First-principles data

compound	symmetry	case	theory	calculated band gap E_g [eV]	expt.
RhSiSe	P2_1/c	-	HSE06	1.1	-
La4S2Br3	P-3m1	-	vdW-DF3-opt2	0.0	-
Au2Nb3	I4/mmm	at 3 GPa	PBEsol+DMFT	0.0	-
Bi2WO6	Pca21	on the r2SCAN structure	HSE06 with spin-orbit coupling	3.3	-
SrPdCu4	P-6m2	-	HSE06	0.0	-
Zr2HgN	P6_3/mmc	-	r2SCAN	0.0	-
TiPtSi	P6_3mc	same cell size and shape as TiCoSi	HSEsol	0.0	-
NiAs-type MgTe	P6_3/mmc	-	HSE06	1.5	MgTe (F-43m): band gap = 3.5 eV (quoted in the Experimental column of Table 1)
LaAu2Sn2	I4/mmm	-	r2SCAN	0.0	-
Ba2NbO3N	Cmcm	-	HSE06	1.5	-
Mg3Mo2Al18	Fd-3m	-	r2SCAN	0.0	-
NiPuCl6	C2/m	-	HSE06	2.5	-